| compound | space group | case | theory | V/N [A^3/atom] | experiment |
|---|---|---|---|---|---|
| Ca4LaPd3 | I4/mcm | - | DFT (r2SCAN) | 26.7 | - |
| AmFeO3 | Pnma, #62 | - | r2SCAN+U | 11.8 | - |
| MgCaSrPAs | Cmc2_1, #36 | under an applied pressure of 0.5 GPa | MACE-MPA-0 (machine-learned potential) | 25.5 | - |
| V3LiO6 | P1, #1 | - | r2SCAN+U | 9.8 | - |
| Co3Ga | Fm-3m | - | DFT (r2SCAN) | 11.4 | - |
| TaAl | Pm-3m | - | HISS | 16.4 | - |
| Ca3Zn2 | P42/mnm | - | DFT (r2SCAN) | 27.7 | - |
| Sn3O13P3 | P2_1/m, #11 | - | DFT (r2SCAN) | 14.3 | - |
| Sr2CuAu4Ga3 | P-4m2 | - | DFT (r2SCAN) | 21.1 | - |
| Sr2MnO2Cl2 | I4/mmm | +1.6% uniaxial strain along [001] | r2SCAN+rVV10 | 18.5 | - |
| Al2Pd | Fm-3m, #225 | - | DFT (r2SCAN) | 17.1 | - |
| AgTa35Te5Se5 | P2, #3 | - | r2SCAN+rVV10 | 19.9 | - |
| NiEuSi2 | Cmcm, #63 | - | DFT (r2SCAN) | 17.1 | - |
| Nb2VSi2C5 | P3m1, #156 | - | vdW-DF2 | 12.8 | - |
| PtZr3S6Se2 | P3m1, #156 | (0001) plane strained biaxially by -1.5% | r2SCAN+D3(BJ) | 22.3 | - |
| ThNa2As2 | P-3m1, #164 | - | r2SCAN+SOC | 26.3 | - |
| CeHICl | P6_3mc, #186 | - | r2SCAN+rVV10 | 25.4 | - |
| Ca2Ag12Al5 | R-3m | - | DFT (r2SCAN) | 18.7 | - |
| Na3MoF6 | P21/c | - | r2SCAN+U | 13.1 | - |
| Ni3Sc5 | P6_3/mcm, #193 | - | DFT (r2SCAN) | 17.9 | - |
| C11H16N3O8P | P-1, #2 | - | r2SCAN+rVV10 | 9.3 | - |
| Mn4Fe8Ru2Si4Bi5 | Cmmm, #65 | - | DFT (r2SCAN) | 16.4 | - |
| Pb7Nb10 | P-31m, #162 | (0001) plane strained biaxially by -1.6% | DFT (r2SCAN) | 21.0 | - |
| Sc2O3 | Pbcn, #60 | - | DFT (r2SCAN) | 11.4 | Sc2O3 (Ia-3): volume = 11.80 Å³/atom (diffraction) |